Simulation summary

Compound  Method  Spin moment of Fe [μB]  lab value
brunogeierite (iron orthogermanate)  rVV10  3.40  ordered moment = 3 μB (for Fe, give or take 0.1, in a non-coplanar order with six propagation vectors, by neutron diffraction, on a single crystal)